Compound, Space group, Case, experiment, Theory, Remark, Result
TmPtAl, "Pnma, #62", -, -, r2SCAN, -, (ρλ)_max (worst transport axis) 25.9 ×10⁻¹⁶ Ω m²
YGeS, "P4/nmm, #129", -, -, r2SCAN, -, (ρλ)_max (worst transport axis) 173 ×10⁻¹⁶ Ω m²
La2YTe3, "Immm, #71", -, -, r2SCAN+rVV10, -, reflectivity for light of wavelength 450 nm 12 %; reflectivity for light of wavelength 550 nm 20 %; reflectivity for light of wavelength 633 nm 31 %; reflectivity for light of wavelength 650 nm 32 %
YbPu(BO3)2, "R-3, #148", -, -, r2SCAN, -, density of states at the Fermi energy including spin-orbit interaction 1.03 per eV per atom
eulytite (bismuth orthosilicate), -, "Co on the Si site, 1 in 6", -, PBEsol, -, total magnetic moment per cell 5 Bohr magnetons; maximum local spin moment 2.880 Bohr magnetons
Nb2B, "I4/mcm, #140", -, -, r2SCAN, -, reflectivity for light of wavelength 450 nm 54 %; reflectivity for light of wavelength 550 nm 57 %; reflectivity for light of wavelength 633 nm 57 %; reflectivity for light of wavelength 650 nm 58 %
Ag4SiGeS2Te4, Cm, 1 + 1 superlattice, -, r2SCAN, doubtful: the gap is so narrow that the bands may be inverted, mh* (harmonic average over directions) 0.717 mₑ
Tm3N2, "R-3m, #166", -, -, r2SCAN+D4, -, barrier height for layer gliding 6.01 meV Å⁻²; interlayer slip barrier (harder-to-shear interface if there are two) 6.01 meV Å⁻²
rhombohedral Sr2NBr (10-14) on a hexagonal LaSeF (10-10) substrate, -, -, -, r2SCAN+rVV10, -, ideal work of separation 0.743 J/m^2; d_min (film–substrate) 2.32 angstrom; interface dipole -0.853 eV
Mg2TeSe, P-4m2, -, -, r2SCAN, -, shear modulus G 15 GPa; Young's modulus (Y) 41 GPa
Zn2VN3, Cmc21, -, -, r2SCAN shifted to the HSE06 gap, -, calculated absorption threshold measured from the band-gap energy 0.21 eV; energy at which direct absorption first reaches 10 per micrometre 3.33 eV; direct absorption coefficient at 589 nm 0.00 per μm; η_max of an ideal 0.5 μm thick solar cell (direct transitions only) 10.0 %
EuIrSn2, "Cmcm, #63", -, -, r2SCAN, -, nearest-neighbour Ir–Sn distance 2.74 angstrom; nearest-neighbour Eu–Ir distance 3.11 angstrom
PdNb2S6, C2/m, +2.4% biaxial strain in the (010) plane, -, vdW-DF2, -, density of states within about 0.2 eV of the Fermi energy 0.161 states/eV per atom; energy difference ΔE with respect to the unstrained lattice 7.210 meV per atom; average in-plane stress (tensile positive) 2.051 GPa
zinc-blende cadmium selenide, -, +1.2% biaxial strain in the (110) plane, "unstrained CdSe (zincblende, F-43m): hole mobility 10 cm²/(V s) (intrinsic); unstrained CdSe (β, F-43m): electron mobility 500 cm²/(V s) (single crystal, 300 K, largest measured, nearly pure)", PBEsol on HSE06 bands + spin-orbit coupling, -, directionally averaged electron mobility at 300 K 746.4 cm2/V·s; electron mobility at 300 K averaged over directions in the strained plane 750.0 cm2/V·s; electron mobility μe normal to the strain plane at 300 K 739.3 cm2/V·s; orientation-averaged mobility of holes at 300 K 55.02 cm2/V·s; average hole drift mobility in the plane of strain at 300 K 36.88 cm2/V·s; μp normal to the strained plane at 300 K 91.29 cm2/V·s
Sn3O4, P21/c, "sheet, 1 layer", -, HSE06+D3, -, mean nearest-neighbor separation 2.068 angstrom; thickness between the outermost atoms 5.275 angstrom; a 4.877 angstrom; unit-cell parameter b 5.762 angstrom
RhZn3As3, "P2_1/m, #11", -, -, r2SCAN+rVV10, -, volume per atom 18.6 Å³/atom
RuPt2PdSi4, "Pm, #6", -, -, SevenNet-l3i5 (machine-learned potential), -, lowest q = 0 optical phonon frequency ν_opt (minus sign if imaginary) 46.68 1/cm
Mn2FeIr, "I-4m2, #119", -, -, r2SCAN, -, Mn 3d projected DOS at the Fermi level (states/eV per Mn atom) 0.25; Fe 3d projected DOS at the Fermi level (states/eV per Fe atom) 0.53; Ir 5d projected DOS at the Fermi level (states/eV per Ir atom) 0.22
La3CoInS7, "P6_3, #173", -, -, r2SCAN, -, hole effective mass in the ab plane 18 mₑ; hole effective mass along c 3.8 mₑ
stannite-type Cu2CdSiTe4, -, +1% biaxial strain in the (110) plane, -, GW (G₀W₀@HSE06), -, calculated bandgap energy 1.11 eV
cubic LiCl (100)/hexagonal GaN (10-10) heterojunction, -, -, -, r2SCAN+rVV10 with HSE06 band edges, -, VBM of the film relative to the substrate -2.25 eV; CBM of the film relative to the substrate 2.44 eV
D022 TiAl3, I4/mmm, Al 2p3/2 core level, -, HSE06, -, binding energy below the Fermi energy 72.17 eV
CaPd2GeSi, "I4mm, #107", -, -, optB88-vdW, -, density of states within about 0.4 eV of the Fermi energy 0.521 states/eV per atom
AcMo(BO3)2, "R-3, #148", -, -, r2SCAN+U, -, distance to the convex hull 26 meV per atom; D_calc 5.88 g/cm³; formation energy per atom including spin-orbit coupling -2.891 eV/atom
Co2P3O10, C2/c, -, -, r2SCAN+U, -, net spin moment 0.00 μB per atom
Rh2PdCu9, "P4/mmm, #123", -, -, r2SCAN, -, unscreened Drude plasma energy 5.07 eV; lowest of the three principal unscreened plasma energies 5.00 eV; negative of the ratio of the real to the imaginary part of the permittivity at 633 nm 0.48; solar-weighted absorptance of an optically thick sample 33 %; light transmittance τv of a 10 nm layer 25 %; hyperbolic bandwidth 0.00 eV
TlFeUSe3, "Cmcm, #63", -, -, r2SCAN+rVV10, -, nearest-neighbour Fe–Se distance 2.43 angstrom; nearest-neighbour U–Se distance 2.84 angstrom; nearest-neighbour Tl–Se distance 3.31 angstrom
ScPb2TaO6, "P4/mmm, #123", -, -, HSE06, -, calculated Eg (direct) 3.192 eV
δ-tantalum oxynitride, -, -, -, r2SCAN, -, B0 221 GPa
Si2CGe, "P-4m2, #115", at 10 GPa, -, vdW-DF-cx, -, density of states within about 0.2 eV of the Fermi energy 0.189 states/eV per atom; average Fermi velocity 5.093 10⁵ m/s
C15H18O5, "P2_1, #4", -, -, r2SCAN + spin-orbit coupling, -, spin-splitting energy ΔE (VB) 0.00 meV; SOC-induced conduction-band spin splitting 0.00 meV
Li15Si4, "I-43d, #220", -, formation enthalpy -436 kJ/mol (by scanning calorimetry of its transformation), r2SCAN, -, formation energy from the elements -0.25 eV/atom